Computed values

Task: estimate the r²SCAN result for CaFe2As2 [I4/mmm].
Answer: largest atomic moment 2.80 μB, magnetisation 0.00 T, size of the spin polarisation at Fermi level 0.00 % and lead of parallel spins over the best other order -141 meV per magnetic atom
As measured, it has an ordered moment of 0.8 μB (for Fe).

Q: What does r²SCAN give for Ti4CoC2 [Cmcm]?
A: The plasma frequency is 2.49 eV, the rms Fermi velocity is 2.77 ×10⁵ m/s, the resistivity times mean free path is 23.8 ×10⁻¹⁶ Ω m², the lowest plasma frequency is 1.67 eV, the highest plasma frequency is 3.55 eV and the resistivity times mean free path along best axis is 12.7 ×10⁻¹⁶ Ω m².

Task: estimate the r2SCAN+rVV10 with HSE06 band edges result for Se on As's site in LaAs2 [P21/c] (site 4e at 0.46 0.15 0.67).
Answer: unpaired electrons (charge +1) 0.00, unpaired electrons (charge 0) 1 and unpaired electrons (charge -1) 0.00

Q: What does HSE03 give for cubic Lu₆Al₂O [Fm-3m]?
A: The lowest optical phonon at the zone centre (negative if imaginary) is 35.06 cm⁻¹.

Q: What does r2SCAN+rVV10 give for trigonal SnGe₂Se₃ [P3m1] (at 300 K)?
A: The lattice thermal conductivity (a) is 1.6 W/(m K), the lattice thermal conductivity (b) is 1.6 W/(m K) and the lattice thermal conductivity (c) is 1.1 W/(m K).

Q: What does HSE06 give for hexagonal Rb₂Ag₂SeTe [P-6m2] (-3% biaxial strain in the (10-10) plane, other dimensions held)?
A: The mean distance to the nearest neighbour is 2.973 Å, the shortest distance from Se to its first shell of neighbours is 2.673 Å and the longest distance from Se to its first shell of neighbours is 2.700 Å.

Task: estimate the r2SCAN shifted to the HSE06 gap result for orthorhombic Rb₂KNpO₅ [Immm].
Answer: refractive index at long wavelengths 1.83, electronic permittivity 3.36, refractive index at 589 nm 1.89, birefringence at long wavelengths 0.037, birefringence at 589 nm 0.023 and Abbe number 20

Q: What does r2SCAN+rVV10 give for the (110) surface of tetragonal ZnBeTe₂ [I-42d]?
A: The surface energy is 0.50 J/m².

Q: What does r2SCAN+U+rVV10 give for tetragonal Tl₂NiCl₅ [P4/mmm]?
A: The volume is 26.8 Å³ per atom.

Q: What does GW (G0W0 from HSE06) give for tetragonal CuHg₂GaTe₄ [I-42m]?
A: The quasiparticle weight at valence top is 0.75 and the quasiparticle weight at conduction bottom is 0.77.

Q: What does r2SCAN+rVV10 give for tetragonal Li₂CaCeF₈ [I-4]?
A: The density is 3.96 g/cm³, the energy above competing phases is -17 meV/atom and the cohesive energy is 5.24 eV/atom.

Task: estimate the GW (G0W0 from r2SCAN) result for SI2O6 [C2/c].
Answer: computed least direct gap 3.92 eV, quasiparticle weight at valence top 0.76, quasiparticle weight at conduction bottom 0.78, computed band gap with spin-orbit coupling 3.68 eV and computed least direct gap with spin-orbit coupling 3.82 eV

Q: What does r2SCAN with HSE06 band edges give for a Cl_O center in monoclinic zinc tungstate (site 4g at 0.24 0.12 0.6)?
A: The emission width at 300 K (hole capture at charge 0) is 0.60 eV.

Task: estimate the r2SCAN, from the optical spectrum result for rhombohedral Bi₆NbO₁₂ [R-3].
Answer: plasma energy of the free electrons 1.48 eV

Task: estimate the PBEsol result for monoclinic ScGa₂AlN₄ [Pm] (at 4 GPa).
Answer: volume 11.6 Å³ per atom

Q: What does r²SCAN give for L21 ScAg₂In?
A: The bulk modulus is 96 GPa.

Task: estimate the r2SCAN shifted to the HSE06 gap result for triclinic Cu₅O₄(PO₄)₂ [P-1].
Answer: computed onset above band gap 0.03 eV, onset of direct absorption at 10 per μm 1.84 eV, direct absorption at 589 nm 9.6 per μm and efficiency of an ideal solar cell 0.5 μm thick by direct absorption 27.5 %

Task: estimate the r2SCAN with HSE06 band edges result for a Co_Ga center in trigonal Ag₂GaAlO₄ [P-3m1] (in equilibrium with the phases into which the crystal would decompose) (remark: further charges may be stable).
Answer: formation energy with Fermi level in mid gap -0.07 eV

Q: What does r²SCAN give for orthorhombic Hf₄CuSi₃ [Pmm2]?
A: The field gradient Vzz (Cu) is -2.61 ×10²¹ V/m², the field gradient's asymmetry (Cu) is 0.33, the quadrupole coupling size (Cu) is 13.9 MHz and the highest NQR line (Cu) is 7.08 MHz.

Task: estimate the r²SCAN result for monoclinic PbHgTi₂O₆ [C2/c].
Answer: field gradient Vzz (Pb) 16.1 ×10²¹ V/m², field gradient's asymmetry (Pb) 0.79, field gradient Vzz (Ti) -2.10 ×10²¹ V/m², field gradient's asymmetry (Ti) 0.45, quadrupole coupling size (Ti) 12.5 MHz and highest NQR line (Ti) 2.63 MHz

Q: What does r²SCAN give for tetragonal Cu₂ZnSnS₄ (CZTS) [P-42c]?
A: The volume is 19.8 Å³ per atom.
As measured, Cu2ZnSnS4 (I-4) has a volume of 20.02 Å³/atom (293 K, diffraction).

Task: estimate the r2SCAN+U result for rhombohedral Bi₂CoTiO₆ [R3].
Answer: bulk modulus 103 GPa

Q: What does r2SCAN+rVV10 give for orthorhombic Rb₂CaCdP₂ [Ibam]?
A: The energy above hull is 0.0 meV/atom, the cohesive energy is 2.78 eV/atom and the density is 3.62 g/cm³.

Task: estimate the r2SCAN's bands fitted to HSE06's (with spin-orbit coupling) result for rhombohedral CdGa₄Sb₄Se [R3m].
Answer: band gap of the bands used, in HSE06 with spin-orbit coupling 0.75 eV